Simulation summary

Q: What does DFT (PBEsol) give for hexagonal beryllium [P63/mmc, no. 194]?
A: The a is 2.262 Å, the c-axis lattice parameter is 3.550 Å, the crystal density is 1.903 g/cm3, the average nearest-neighbor distance is 2.204 Å and the mean bond length at the Be site for 12-fold coordination is 2.233 Å.
Experiment gives Be (P63/mmc) a = 2.27, c = 3.59 Å (hcp, 298 K) and a density of 1848 kg/m³ (standard conditions).

Q: What does DFT (PBEsol) give for In2PSb [R3m]?
A: The a is 4.378 Å and the c-axis lattice parameter is 21.58 Å.

Task: estimate the DFT (PBEsol) result for L12 trinickel silicide (3 GPa).
Answer: a 3.447 Å, crystal density 8.277 g/cm3, average nearest-neighbor distance 2.437 Å, shortest Ni nearest-neighbour distance 2.437 Å, maximum first-shell bond length around nickel 2.437 Å and volumetric change -1.208 %
When Ni3Si (Pm-3m) at ambient pressure is measured, the density is 7.91 g/cm³ (X-ray). When Ni3Si (L1_2, Pm-3m) at ambient pressure is measured, a = 3.5 Å.

Task: estimate the DFT (PBEsol) result for delta-Al3Ni2 [P-3m1].
Answer: a 4.003 Å, c-axis lattice parameter 4.860 Å, crystal density 4.883 g/cm3 and average nearest-neighbor distance 2.417 Å
Measurements on it find a = 4.036, c = 4.901 Å (hexagonal) and a density of 4.9 g/cm³.

Q: What does r2SCAN meta-GGA give for vacancy-ordered double perovskite Rb2SnCl6 [Fm-3m] (at 2 GPa)?
A: The a is 9.834 Å, the crystal density is 3.508 g/cm3, the average nearest-neighbor distance is 2.664 Å, the shortest Rb nearest-neighbour distance is 3.477 Å, the maximum first-shell bond length around rubidium is 3.477 Å and the volumetric change is -9.208 %.
Experiment gives Rb2SnCl6 (Fm-3m) at ambient pressure a = 10.14 Å (powder X-ray diffraction).

Q: What does r2SCAN meta-GGA give for hexagonal close-packed lanthanum?
A: The a is 3.829 Å, the c-axis lattice parameter is 5.985 Å, the crystal density is 6.072 g/cm3, the average nearest-neighbor distance is 3.720 Å, the shortest La nearest-neighbour distance is 3.720 Å and the maximum first-shell bond length around lanthanum is 3.829 Å.
In experiments on La (α, P63/mmc), the density is 6.17 g/cm³ (300 K).

Q: What does DFT (PBEsol) give for rhombohedral InBPSb [R3m, no. 160] ((0001) plane strained biaxially by -1.5%)?
A: The a is 3.840 Å, the c-axis lattice parameter is 19.70 Å, the crystal density is 5.512 g/cm3, the average nearest-neighbor distance is 2.175 Å, the shortest P nearest-neighbour distance is 1.948 Å and the maximum first-shell bond length around phosphorus is 1.948 Å.

Q: What does DFT (PBEsol) give for tetragonal titanium hydride?
A: The a is 3.177 Å, the c-axis lattice parameter is 4.136 Å, the crystal density is 3.968 g/cm3 and the average nearest-neighbor distance is 1.895 Å.
As measured, it has a = 3.163, c = 4.391 Å and a density of 3.9 g/cm³ (tetragonal).